Computed values

PBEsol run on CsNpAgS3 in Cmcm, No. 63 finished: unit cell dimension a = 4.051 angstrom, cell length b = 15.09 angstrom, c-axis lattice parameter = 10.25 angstrom, ρ_calc = 6.082 g/cc, mean nearest-neighbour distance = 2.664 angstrom, minimum first-shell coordination distance d_min of Ag = 2.442 angstrom; vs measured: a = 4.077 Å (single crystal, 100 K, single-crystal X-ray diffraction, on the paper's own axes)
r2SCAN run on Sc5SiSe4S in C2/m, No. 12, -3% biaxial strain in the (001) plane finished: unit cell dimension a = 11.73 angstrom, cell length b = 5.286 angstrom, c-axis lattice parameter = 7.714 angstrom, ρ_calc = 4.385 g/cc, mean nearest-neighbour distance = 2.608 angstrom, minimum first-shell coordination distance d_min of Si = 2.625 angstrom
r2SCAN run on LaPt4Al in Cmmm finished: DOS(EF) = 0.28 per eV per atom
r2SCAN run on Sr4O(SeO3)Se2 in Pm (remark: signs depend on the cell's orientation) finished: Pockels tensor component r62 = -0.31 pm/V, Pockels tensor component r53 = -0.12 pm/V, Pockels tensor component r31 = 0.06 pm/V, Pockels tensor component r21 = 0.04 pm/V